r2SCAN+rVV10 gives LiInTe2 [Pna21] a cell volume per atom of 33 Å^3/atom.
r2SCAN gives GdRuAsO [P4/nmm] a cell volume per atom of 17 Å^3/atom.
r2SCAN+U gives trigonal TlNpCl$_6$ [P$\bar{3}$1c] a cell volume per atom of 33 Å^3/atom.
r2SCAN gives rhombohedral CsBe$_2$PuF$_8$ [R32] a cell volume per atom of 17 Å^3/atom.
SCAN predicts that monoclinic Tl$_2$Mg$_{12}$Cd$_4$InAlSe$_{18}$ [Pm] has a cell volume per atom of 27 Å^3/atom.
SevenNet-0 (machine-learned potential) predicts that trigonal Lu$_3$PBi$_2$ [P$\bar{3}$m1] has a cell volume per atom of 27 Å^3/atom.
r2SCAN+rVV10 gives hexagonal CeScH$_2$Br$_4$ [P$\bar{6}$m2] a cell volume per atom of 22 Å^3/atom.
r2SCAN+rVV10 gives tetragonal Cs$_2$HgSeBr$_6$ [I4/mmm] a cell volume per atom of 36 Å^3/atom.
r2SCAN+rVV10 predicts that CsHf8N10 [R-3m] has a cell volume per atom of 14 Å^3/atom.
HSE06 predicts that PbBa3SbSe2Br [Immm] has a cell volume per atom of 37 Å^3/atom.
rev-vdW-DF2 gives rhombohedral Pb$_3$As$_2$ [R$\bar{3}$m] a cell volume per atom of 28 Å^3/atom.
r2SCAN+rVV10 predicts that monoclinic ZnSnSbP [Cc] has a cell volume per atom of 26 Å^3/atom.
PBEsol gives tetragonal BaAuIn$_2$Ge [I4mm] a cell volume per atom of 25 Å^3/atom.
r2SCAN+rVV10 predicts that KTl2UCl8 [P2/m, monoclinic] has a cell volume per atom of 33 Å^3/atom.
r2SCAN gives YAuO2 [P63/mmc] a cell volume per atom of 16 Å^3/atom.
r2SCAN+D3(BJ) gives rhombohedral SbScSeTe$_2$ [R3m] a cell volume per atom of 29 Å^3/atom.
PBEsol predicts that tetragonal Sr$_2$CuInO$_3$S [P4/nmm] ((001) plane strained biaxially by +0.8%) has a cell volume per atom of 16 Å^3/atom.
r2SCAN predicts that hexagonal Dy$_2$Co$_{12}$P$_7$ [P$\bar{6}$] has a cell volume per atom of 12 Å^3/atom.
As measured, Ca2CuO3 (Immm) at ambient pressure has a volume of 12.56 Å³/atom (diffraction). HSE06 gives orthorhombic Ca$_2$CuO$_3$ [Immm] (external pressure of 20 GPa) a cell volume per atom of 11 Å^3/atom.
LDA gives triclinic TaAs$_2$ [P$\bar{1}$] a cell volume per atom of 17 Å^3/atom.
HSE06 gives tetragonal Pd$_8$Ge [I4/mmm] a cell volume per atom of 15 Å^3/atom.
r2SCAN+rVV10 gives monoclinic Cs$_3$NdPm$_2$Te$_6$ [C2/m] a cell volume per atom of 41 Å^3/atom.
PET-OMat-S (machine-learned potential) predicts that rhombohedral ordered Si$_{0.5}$Ge$_{0.3}$Sn$_{0.2}$ [R3m] has a cell volume per atom of 24 Å^3/atom.
r2SCAN gives KCrHfS4 [P2/m] a cell volume per atom of 24 Å^3/atom.